First-principles data

* Cs$_3$Mo$_2$Cl$_9$ (R3m): r2SCAN+U saturation magnetization 0.00 T, energy gain of the FM state over the most stable alternative spin configuration -38 meV per magnetic atom
* Gd$_2$Mo$_2$O$_7$ (I4$_1$/a): r2SCAN+U saturation magnetization 1.50 T, energy gain of the FM state over the most stable alternative spin configuration 1 meV per magnetic atom [measured: Gd2Mo2O7 (cubic pyrochlore, Fd-3m): saturation moment per atom = 1.436 μB (powder, 2.5 K, magnetisation)]
* Cu2Cr5Se8 (R-3m): r2SCAN+rVV10 saturation magnetization 0.64 T, energy gain of the FM state over the most stable alternative spin configuration 25 meV per magnetic atom
* γ-iron orthosilicate: r2SCAN+U saturation magnetization 0.00 T
* NiO (nickel(II) oxide) (R3m): r2SCAN+U saturation magnetization 0.00 T, energy gain of the FM state over the most stable alternative spin configuration -100 meV per magnetic atom
* KUOsO$_6$ (F$\bar{4}$3m): r2SCAN meta-GGA saturation magnetization 0.00 T, energy gain of the FM state over the most stable alternative spin configuration -112.6 meV per magnetic atom
* Na$_2$WTcO$_6$ (P2$_1$/c): r2SCAN meta-GGA saturation magnetization 0.00 T, energy gain of the FM state over the most stable alternative spin configuration -164.6 meV per magnetic atom
* Mn$_2$Ir (P4/mmm): r2SCAN meta-GGA (remark: the magnetic order is undecided) saturation magnetization 0.06 T, absolute DOS spin polarization at E$_F$ 10 %, energy gain of the FM state over the most stable alternative spin configuration -283 meV per magnetic atom